[PET-OMat, harmonic, at constant volume, on a structure that the potential relaxed and DFT didn't] SrMo2O4 (P21/m), element: Mo: harmonic phonon heat capacity at 298 K calculated with a machine-learned potential = 140.7 J/(mol K)
[PBEsol] wurtzite AlN (P63mc): directionally averaged linear coefficient of thermal expansion (CTE) at 300 K = 2.928 ×10⁻⁶ K⁻¹, heat-capacity-weighted average of the mode Grüneisen parameters at 300 K = 0.732, constant-pressure heat capacity at 300 K = 30.60 J/(mol K), entropy at 298.15 K = 20.82 J/(mol K); vs lab value: linear thermal expansion coefficient = 4.3 10⁻⁶/K (wurtzite, ceramic, 293 to 473 K, hot-pressed), heat capacity = 30.8 J/(mol K) (ceramic), standard entropy = 20.2 J/(mol K) (298.15 K, evaluated compilation)
[PBEsol] ilmenite-type LiNbO3 (R-3): directionally averaged linear coefficient of thermal expansion (CTE) at 300 K = 19.86 ×10⁻⁶ K⁻¹, linear thermal expansion coefficient perpendicular to the c axis at 300 K = 13.55 ×10⁻⁶ K⁻¹, linear expansion coefficient α_∥c at 300 K = 32.48 ×10⁻⁶ K⁻¹, heat-capacity-weighted average of the mode Grüneisen parameters at 300 K = 1.697, constant-pressure heat capacity at 300 K = 98.00 J/(mol K), entropy at 298.15 K = 92.55 J/(mol K); vs lab value: LiNbO3 (R3c): linear thermal expansion coefficient = 11.1 10⁻⁶/K (polycrystal, 293 K), linear thermal expansion coefficient = 15.4 10⁻⁶/K (in the basal plane, crystal y direction, linear term), heat capacity = 96 J/(mol K) (single crystal, 298 K, near-stoichiometric composition); LiNbO3 (hexagonal, R3c): linear thermal expansion coefficient = 4.1 10⁻⁶/K (single crystal, along c), standard entropy = 85.4 J/(mol K) (298 K)
[PET-MAD, harmonic, at constant volume, on a structure that the potential relaxed and DFT didn't] IrLi5Ge2 (P-4m2, no. 115): harmonic phonon heat capacity at 298 K calculated with a machine-learned potential = 172.0 J/(mol K)
[PBEsol] Zn3MgSe4 (P-43m, no. 215): average ε_∞ = 6.669, directionally averaged linear coefficient of thermal expansion (CTE) at 300 K = 6.351 ×10⁻⁶ K⁻¹, heat-capacity-weighted average of the mode Grüneisen parameters at 300 K = 0.688, constant-pressure heat capacity at 300 K = 188.48 J/(mol K), entropy at 298.15 K = 284.96 J/(mol K), long-wavelength refractive index n_∞ averaged over polarisation directions = 2.583
[a learned potential, harmonic, on a structure that the potential relaxed and DFT didn't] LiNiH3 (Pm-3m): MLIP ratio of the top to the bottom of the first phonon gap (1 if gapless) = 2.19, E_ZP (ML potential) = 132.1 meV atom⁻¹, vibrational entropy at 298 K from a machine-learning potential = 60.0 J/(mol K), MLIP frequency of the octahedral tilting mode (imaginary modes shown as negative) = 237 1/cm
[PBEsol, harmonic] TaNbSn (Cmcm), element: Sn: ratio of upper to lower edge frequency of the lowest phonon band gap (PBEsol, 1 if no gap) = 1, harmonic ZPVE at the GGA-PBEsol level = 28.0 meV atom⁻¹, phonon entropy at 298 K calculated with the PBEsol functional = 104.7 J/(mol K), mean vibration frequency ⟨ω⟩ of tin atoms with the PBEsol functional = 146 1/cm, mean force constant of Sn (PBEsol) = 161 N/m, Sn RMS thermal displacement per Cartesian direction at 0 K from PBEsol = 0.0331 Å
[r2SCAN, harmonic, at constant volume] Os2TcZr3 (P-3m1, no. 164): isochoric heat capacity at 298 K from r2SCAN harmonic lattice dynamics = 141.0 J/(mol K)
[PBEsol, harmonic] LuIr2BeB (I4mm), element: Ir: ratio of upper to lower edge frequency of the lowest phonon band gap (PBEsol, 1 if no gap) = 1.88, harmonic ZPVE at the GGA-PBEsol level = 51.0 meV atom⁻¹, phonon entropy at 298 K calculated with the PBEsol functional = 135.0 J/(mol K), mean vibration frequency ⟨ω⟩ of iridium atoms with the PBEsol functional = 145 1/cm, mean force constant of Ir (PBEsol) = 286 N/m, Ir RMS thermal displacement per Cartesian direction at 0 K from PBEsol = 0.0266 Å
[PBEsol] AlB2-type hafnium diboride (HfB2) (P6/mmm, no. 191): lowest optical phonon frequency at Γ (imaginary shown as negative) = 452.0 1/cm, directionally averaged linear coefficient of thermal expansion (CTE) at 300 K = 4.696 ×10⁻⁶ K⁻¹, linear thermal expansion coefficient perpendicular to the c axis at 300 K = 3.965 ×10⁻⁶ K⁻¹, linear expansion coefficient α_∥c at 300 K = 6.158 ×10⁻⁶ K⁻¹, heat-capacity-weighted average of the mode Grüneisen parameters at 300 K = 1.368, constant-pressure heat capacity at 300 K = 48.30 J/(mol K); vs lab value: linear thermal expansion coefficient = 6.3 10⁻⁶/K (hexagonal), linear thermal expansion coefficient = 6.39 10⁻⁶/K (polycrystal, in the basal plane, 298 to 1023 K, high-temperature X-ray diffraction), linear thermal expansion coefficient = 6 10⁻⁶/K (along c, 300 K, high-temperature X-ray powder diffraction), heat capacity = 11.89 cal/(mol K) (293 K)
[PBEsol, harmonic, at constant volume] Pa2SrO6 (P-3m1, no. 164): harmonic C_v(298 K) from PBEsol = 181.8 J/(mol K)
[a learned potential, harmonic, at constant volume, on a structure that the potential relaxed and DFT didn't] Ti2LaLiO6 (R3, no. 146): harmonic phonon heat capacity at 298 K calculated with a machine-learned potential = 193 J/(mol K)
[PET-OMat, quasi-harmonic to first order, at constant pressure (on a structure that the potential relaxed and DFT didn't)] Na2LiNdBi2 (P3m1): MLIP-predicted specific heat at constant pressure at 300 K = 144.6 J/(mol K)
[r2SCAN, harmonic] IrTlCs2Br6 (Fm-3m, no. 225), element: Cs: edge wavenumber ratio ν_high/ν_low for the first gap in the r2SCAN lattice vibration spectrum (1 in the absence of a gap) = 1.09, zero-point energy (r2SCAN) = 16.1 meV atom⁻¹, vib. entropy (298 K, r2SCAN) = 540 J/(mol K), mean vibration frequency of cesium atoms with the r²SCAN meta-GGA = 38 1/cm, mean force constant of Cs (r2SCAN) = 12 N/m, RMS displacement of Cs along one axis at 0 K (r2SCAN) = 0.0597 Å
[a learned potential, quasi-harmonic to first order, at constant pressure, on a structure that the potential relaxed and DFT didn't] Pd2LuLi (Fm-3m, no. 225): MLIP-predicted specific heat at constant pressure at 300 K = 95.6 J/(mol K)
[a learned potential, harmonic, at constant volume, on a structure that the potential relaxed and DFT didn't] LiKI2O6 (R3, no. 146), element: K: harmonic phonon heat capacity at 298 K calculated with a machine-learned potential = 199 J/(mol K)
[r2SCAN, harmonic, at constant volume] Ni3Na2S4 (Fmmm, no. 69), element: Na: isochoric heat capacity at 298 K from r2SCAN harmonic lattice dynamics = 202.5 J/(mol K)
[PET-OMAD, quasi-harmonic to first order, at constant pressure, on a structure that the potential relaxed and DFT didn't] HgPd3H (Pm-3m, no. 221): MLIP-predicted specific heat at constant pressure at 300 K = 115.0 J/(mol K)
[PBEsol] ZnHgTe2 (R3m, no. 160): lowest optical phonon frequency at Γ (imaginary shown as negative) = 27.52 1/cm, directionally averaged linear coefficient of thermal expansion (CTE) at 300 K = 7.558 ×10⁻⁶ K⁻¹, heat-capacity-weighted average of the mode Grüneisen parameters at 300 K = 0.790, constant-pressure heat capacity at 300 K = 97.76 J/(mol K), entropy at 298.15 K = 187.96 J/(mol K)
[PBEsol, quasi-harmonic to first order, at constant pressure, with the electrons' part, if any] LaThP2 (R-3m): C_p at 300 K (PBEsol) = 95.2 J/(mol K)
[PBEsol] PbMg8Ge3 (Pm-3m, no. 221): directionally averaged linear coefficient of thermal expansion (CTE) at 300 K = 16.17 ×10⁻⁶ K⁻¹, heat-capacity-weighted average of the mode Grüneisen parameters at 300 K = 1.404, constant-pressure heat capacity at 300 K = 285.4 J/(mol K), entropy at 298.15 K = 383.4 J/(mol K)
[r2SCAN, harmonic, at constant volume] Ir3TmB2 (P6/mmm, no. 191): isochoric heat capacity at 298 K from r2SCAN harmonic lattice dynamics = 129.6 J/(mol K)
[PET-OMAD-S (machine-learned potential)] B2 ReTi: directionally averaged linear coefficient of thermal expansion (CTE) at 300 K = 6.503 ×10⁻⁶ K⁻¹, heat-capacity-weighted average of the mode Grüneisen parameters at 300 K = 1.657, constant-pressure heat capacity at 300 K = 46.38 J/(mol K), entropy at 298.15 K = 59.72 J/(mol K)
[PBEsol] RuWN (P4/nmm, no. 129): lowest optical phonon frequency at Γ (imaginary shown as negative) = 83.27 1/cm, directionally averaged linear coefficient of thermal expansion (CTE) at 300 K = 6.451 ×10⁻⁶ K⁻¹, heat-capacity-weighted average of the mode Grüneisen parameters at 300 K = 2.261, constant-pressure heat capacity at 300 K = 63.57 J/(mol K), entropy at 298.15 K = 75.12 J/(mol K)